Compound  Symmetry  Case  Functional  Remark  Result  measured
Sb  P6/mmm  -  DFT-PBE  -  density 7.35 g/cm³; energy above competing phases 252 meV/atom; cohesive energy 2.44 eV/atom; states at Fermi level 0.64 per eV per atom  Sb (R-3m): cohesive energy 60.8 kcal/mol (heat of atomization); Sb (grey, R-3m): density 6.69 g/cm³
Zr3N4  P6_3/m  -  DFT-PBE  -  density 4.53 g/cm³; energy above competing phases 121 meV/atom; cohesive energy 7.09 eV/atom  Zr3N4 (cubic (c-Zr3N4), I-43d): density 7.15 g/cm³
GeO2  F222  -  DFT-PBE  -  density 2.22 g/cm³; energy above competing phases 109 meV/atom; cohesive energy 4.81 eV/atom  GeO2 (rutile, P42/mnm): density 6.2777 g/cm³ (298 K, X-ray density), cohesive energy 340.9 kcal/mol, or 4.928 eV per atom
CdO  Fm-3m  +1.6% uniaxial strain along [110], other dimensions held  DFT-PBE  without LO-TO splitting  top optical phonon 235 cm-1  unstrained CdO (rocksalt, Fm-3m): highest zone-centre phonon 262 cm⁻¹ (infrared measurements)